First-principles data

crystal, space group, measured, method, result
Bi4 Ca3, Cmcm, -, "Meep, on r2SCAN+rVV10", contrast of the mask's dense lines 93.1 %; mask's difference in best focus between two pitches 12.8 nm
Ge1 La1 N1 O2, C2/c, -, r2SCAN+rVV10, shear modulus 54 GPa; Young's modulus 139 GPa
In1 Se1 Te1, P21/c, -, r2SCAN+rVV10, mean Bader charge (In) 0.93 e; mean Bader charge (Te) -0.45 e; mean Bader charge (Se) -0.48 e
Al2 Ga2 In3 Sb7, I-4m2, -, PET-OMAD-S (machine-learned potential), lowest optical phonon at the zone centre (negative if imaginary) 30.73 cm⁻¹
Ca1 Sr2 Te3, Immm, -, r2SCAN+rVV10, shear modulus 24.3 GPa; Young's modulus 60.2 GPa; Poisson ratio 0.24; density 4.68 g/cm³; hydrostatic bulk modulus 38.1 GPa; universal anisotropy index 0.85
Ir2 Si4 Y3, C2/m, -, DFT-r2SCAN, "electrons per atom (filled shells, Y 4d) 2.2; band centre from the Fermi level (filled shells, Y 4d) -2.77 eV; electrons per atom (filled shells, Ir 5d) 8.1; band centre from the Fermi level (filled shells, Ir 5d) -3.65 eV; electrons per atom (filled shells, Si 3p) 2.9; band centre from the Fermi level (filled shells, Si 3p) -3.65 eV"
hexagonal WSe2(0001) grown on rhombohedral CuAlO2(01-12), -, -, r2SCAN+rVV10 with HSE06 band edges, valence offset (film less substrate) 0.68 eV; conduction offset (film less substrate) -1.40 eV
Ga1 In1 S3, P3c1, Ga1 In1 S3 (P61): band gap = 2.73 eV (imaging spectroscopic ellipsometry), DFT-HSE06, theoretical band gap 2.02 eV